W (space group Im-3m) | LDA | volume per atom 15.4 Å³ per atom; vs measured: volume = 15.85 Å³/atom (diffraction)
MoWC (space group R3m) | PET-OMat-S (machine-learned potential) (remark: without LO-TO splitting) | ω_max(Γ) 612 cm⁻¹
HfZr2CN2 (space group P-3m1) | PBEsol | DOS near EF (about ±0.2 eV) 0.284 states/eV per atom | isotropic shear modulus μ (Hill approximation) 174.8 GPa | E_Hill 427.5 GPa | c11 483.6 GPa | c12 133.1 GPa | c13 157.8 GPa
In (space group I4/mmm) | AM05 | volume per atom 26.0 Å³ per atom; vs measured: volume = 25.49 Å³/atom (diffraction)
NiPt3Be2 (space group Cmcm) | r2SCAN | volume per atom 12.0 Å³ per atom
Tl4Rh6Sr (space group P-6m2) | r2SCAN | mass density 11.67 g/cm³ | atomisation energy per atom 3.81 eV per atom | D(EF) 0.94 per eV per atom
Hf2GeO6 (space group P-3m1) | PBEsol | direction-averaged optical dielectric constant 5.860 | direction-averaged n(0) 2.421 | linear birefringence (e-ray index minus o-ray index) -0.054
cubic SnCsBr3 | r²SCAN+rVV10 (remark: without LO-TO splitting) | ω_max(Γ) 58 cm⁻¹
CsLu2F7 (space group R-3m) | r2SCAN | formation enthalpy -4.06 eV per atom
YTh2 (space group I4/mmm) | anisotropic Eliashberg theory in PBEsol | superconducting critical temperature Tc (anisotropic Migdal–Eliashberg) 1.8 K
NbTaP2 (space group Imm2), S-on-P substitution (next to 4 Nb and 2 Ta), +0.5% biaxial strain in the (010) plane ({100} in the parent tetragonal cell), 1/18 doping | PET-OMat-S (machine-learned potential) | energy of substitution -0.14 eV
Ag2Sr3O4Cl2 (space group I4/mmm) | optB86b-vdW | formation enthalpy -1.98 eV per atom
KB(OH)4 (space group I41/a) | G0W0@r²SCAN, before the exciton | theoretical G₀W₀ quasiparticle gap (excitonic effects neglected) 9.10 eV
Ga3LiSb2Se2 (space group P-4m2) | r2SCAN | average electron effective mass 0.08 m0
ZnPtSi (space group Pnma) | r2SCAN | mass density 10.76 g/cm³ | atomisation energy per atom 4.43 eV per atom | D(EF) 0.209 per eV per atom
LuOF (space group Pca21) | r2SCAN | mass density 8.97 g/cm³ | decomposition energy ΔEd (compound minus competing phases) 12 meV per atom | atomisation energy per atom 6.82 eV per atom